First-principles data

| Crystal | Space group | Case | Theory | Result | lab value |
|---|---|---|---|---|---|
| RbScO2 | P63/mmc, hexagonal | under uniaxial strain of -2% in the [1-100] direction | HSE | calculated direct band gap 5.505 eV; E(ε) − E(0) 3.813 meV/atom; uniaxial tensile stress (negative in compression) -4.205 GPa | - |
| Pb5S2Se2Te | R3m, rhombohedral | under uniaxial strain of -2% in the [0001] direction | r2SCAN+rVV10 | calculated direct band gap 0.606 eV | - |
| ordered Mg0.6Zn0.4Se | I-4m2, tetragonal | under uniaxial strain of +1% in the [110] direction | HISS | calculated direct band gap 3.409 eV | - |
| W2MoSe6 | P-6m2, hexagonal | +0.75% isotropic strain within the (0001) plane | vdW-DF3-opt1 | calculated direct band gap 1.273 eV | - |
| BaSnO2 | Pmmn | on the lattice of SrSnO2 | BEEF-vdW | calculated direct band gap 1.374 eV | - |
| Al4SiO8 | C2/m, monoclinic | -2.4% isotropic strain within the (001) plane | HSE | calculated direct band gap 7.091 eV; E(ε) − E(0) 14.97 meV/atom; average in-plane stress (tensile positive) -10.09 GPa | unstrained Al4SiO8 (mullite, Pbam): band gap 7.7 eV (single crystal, 2:1-mullite) |
| CsPbTlCl6 (11-20) surface | P312, trigonal | 7.2 Å slab | HSE | calculated direct band gap 3.661 eV | - |
| Na2CdCl4 | Cmmm, orthorhombic | - | HSE | calculated direct band gap 5.367 eV | - |
| C7H5BrS2 | P21, monoclinic | - | r²SCAN | calculated direct band gap 1.659 eV | - |
| TiPtS3Se | P3m1, trigonal | +1.6% biaxial strain in (0001), no Poisson relaxation | HISS+SOC | calculated direct band gap 0.968 eV | - |
| CsRbCa2AsSb | P4mm, tetragonal | - | GW (G₀W₀@LDA) | calculated direct band gap 2.162 eV | - |
| BaBiCuTe3 | Cmcm, orthorhombic | cell parameters taken from BaYCuTe3 | B3PW91 | calculated direct band gap 2.109 eV; optical transition energy (median) 4.269 eV | - |
| pyrochlore lutetium titanate | Fd-3m, cubic | under an applied pressure of 1.5 GPa | HSE | calculated direct band gap 4.364 eV | - |
| MgAl2TiO6 | R3, rhombohedral | -3.6% [0001] uniaxial strain, lateral dimensions fixed | DD-RSH-CAM | calculated direct band gap 7.144 eV | - |
| Na2CaHfTe4 | P2/m | +1% biaxial strain in the (010) plane | HSE | calculated direct band gap 0.859 eV; E(ε) − E(0) 1.161 meV/atom; average in-plane stress (tensile positive) 0.598 GPa | - |
| InSbSSe2 | P3m1, trigonal | - | GW (G₀W₀@r2SCAN) | calculated direct band gap 0.890 eV | - |
| Ba2AlTaO6 | Fm-3m | +0.5% uniaxial strain along [001] | HSE | calculated direct band gap 4.754 eV | - |
| GeSi13 | Cm, monoclinic | under an applied pressure of 1.5 GPa | r²SCAN | calculated direct band gap 0.907 eV | - |
| Ga2AlNP2 | I-4m2 | -2.4% biaxial strain in the (001) plane | MN15-L | calculated direct band gap 0.868 eV | - |
| HfPtSSe3 | P3m1 | at 1.5 GPa | r2SCAN+SOC | calculated direct band gap 1.053 eV | - |
| CuAgCdSiS2Te2 | C2, monoclinic | - | HSE | calculated direct band gap 1.253 eV | - |
| Cd5BeS4Se2 | Pmm2, orthorhombic | - | DFT-LDA | calculated direct band gap 1.014 eV | - |
| 4H-zinc sulphide | - | sheared by +1.8% between the [0001] and [1-100] axes | optB88-vdW | calculated direct band gap 2.111 eV | unstrained ZnS (4H, P63mc): band gap 3.85 eV |
| CuNbO3 | P21/c, monoclinic | +1.6% isotropic strain within the (100) plane | WC | calculated direct band gap 0.684 eV | unstrained CuNbO3 (C2/m): smallest direct gap 2.09 eV (powder, diffuse reflectance) |
| ordered Cd0.2Zn0.8Te | P3m1, trigonal | -1% isotropic strain within the (0001) plane | HSE | calculated direct band gap 1.831 eV | - |
| InAl2BN4 | P-42m, tetragonal | +3.6% [001] uniaxial strain, lateral dimensions fixed | TASK | calculated direct band gap 3.004 eV | - |
| ordered Cd0.25Zn0.75O | R3m, rhombohedral | - | HSE | calculated direct band gap 1.673 eV | Cd0.25Zn0.75O (alloy, P63mc): band gap 2.46 eV (film, near-band-edge luminescence) |
| SrPb2S3 | P-3m1, trigonal | - | DFT-LDA | calculated direct band gap 1.049 eV | - |
| C34H26 | P-1, triclinic | under an applied pressure of 0.5 GPa | r2SCAN+D3(BJ) | calculated direct band gap 2.053 eV | - |
| ZrP2O6F2 | P-3m1, trigonal | +3% biaxial strain in (0001), no Poisson relaxation | B3LYP | calculated direct band gap 5.909 eV | - |
| Mg3CdSe2Te2 | R3m, rhombohedral | - | M06-SX | calculated direct band gap 2.186 eV | - |